Simulation summary

| formula | symmetry | case | method | result | experimental value |
|---|---|---|---|---|---|
| TiIr2In | P4/mmm, #123 | - | PBEsol+DMFT | Sommerfeld coefficient γ 3.672 mJ/(mol K²) | - |
| 2H-NbSe2 | - | shear strain of +4.5% between the [1-100] and [0001] directions | PBEsol+DMFT | Sommerfeld coefficient γ 8.367 mJ/(mol K²) | NbSe2 (P63/mmc): Sommerfeld coefficient = 19.08 mJ/(mol K²) (from 0.6 to 10 K, by relaxation calorimetry, on a single crystal) |
| IrSb | P63/mmc | - | r2SCAN | min. optical phonon freq. at Γ (imag. as negative) 48.81 cm^-1; orientation-averaged linear thermal expansion coefficient αL(300 K) 9.299 ×10⁻⁶ K⁻¹; linear thermal expansion coefficient perpendicular to the c axis at 300 K 13.65 ×10⁻⁶ K⁻¹; linear thermal expansivity along c at 300 K 0.599 ×10⁻⁶ K⁻¹; macroscopic Grüneisen parameter at 300 K 2.396; heat capacity at constant pressure (300 K) 49.92 J/(mol K) | - |
| Mg2NiSe4 | Imma, #74 | - | PBEsol+DMFT | Sommerfeld coefficient γ 10.990 mJ/(mol K²) | - |
| Ti3Ta2Nb2 | C2/m, #12 | - | r2SCAN | E_above_hull 55 meV atom⁻¹; atomisation energy per atom 6.07 eV/atom; density of states at the Fermi energy 1.24 per eV per atom; unrenormalised electronic heat capacity coefficient 20.51 mJ/(mol K²); D_calc 9.23 g/cc; heat of formation with spin-orbit effects included 0.048 eV/atom | - |
| CaScO(BO3) | Pnma, #62 | - | r²SCAN, harmonic | r2SCAN first phonon gap ω_top/ω_bottom (no gap = 1) 1.02; r2SCAN ZPE 87.2 meV atom⁻¹; S_vib(298 K, r2SCAN) 112.0 J/(mol K) | - |
| TlNiNpSe3 | P21/m | - | r²SCAN+rVV10 | E_above_hull 53 meV atom⁻¹; atomisation energy per atom 4.36 eV/atom; density of states at the Fermi energy 0.30 per eV per atom; unrenormalised electronic heat capacity coefficient 4.26 mJ/(mol K²); D_calc 7.50 g/cc; heat of formation with spin-orbit effects included -0.935 eV/atom | - |
| cubic Rb2GeF6 | Fm-3m | - | r2SCAN | isochoric heat capacity CV at T = 50 K 69.3 J/(mol K); isochoric heat capacity CV at T = 100 K 112.5 J/(mol K); isochoric heat capacity CV at T = 200 K 163.8 J/(mol K); isochoric heat capacity CV at T = 298 K 189.9 J/(mol K); isochoric heat capacity CV at T = 600 K 214.2 J/(mol K); isochoric heat capacity CV at T = 1000 K 220.5 J/(mol K) | - |
| CoNiP | P4/nmm, #129 | - | PBEsol+DMFT | Sommerfeld coefficient γ 2.316 mJ/(mol K²) | - |
| CeAl4 | I4/mmm, #139 | - | r2SCAN | E_above_hull 29 meV atom⁻¹; atomisation energy per atom 4.01 eV/atom; density of states at the Fermi energy 0.74 per eV per atom; unrenormalised electronic heat capacity coefficient 8.75 mJ/(mol K²); D_calc 4.00 g/cc | density = 4.253 g/cm³ (tetragonal, X-ray density) |
| ZrSi | Fm-3m, #225 | - | PET-OMAD-S (machine-learned potential) | orientation-averaged linear thermal expansion coefficient αL(300 K) 7.778 ×10⁻⁶ K⁻¹; macroscopic Grüneisen parameter at 300 K 1.424; heat capacity at constant pressure (300 K) 44.52 J/(mol K); absolute entropy at 298.15 K 52.08 J/(mol K) | ZrSi (phase not stated): linear thermal expansion coefficient = 8.3 10⁻⁶/K |
| GaAlAs2 | P3m1, #156 | - | PBEsol | min. optical phonon freq. at Γ (imag. as negative) 61.41 cm^-1; orientation-averaged linear thermal expansion coefficient αL(300 K) 4.673 ×10⁻⁶ K⁻¹; linear thermal expansion coefficient perpendicular to the c axis at 300 K 4.701 ×10⁻⁶ K⁻¹; linear thermal expansivity along c at 300 K 4.616 ×10⁻⁶ K⁻¹; macroscopic Grüneisen parameter at 300 K 0.600; heat capacity at constant pressure (300 K) 90.92 J/(mol K) | - |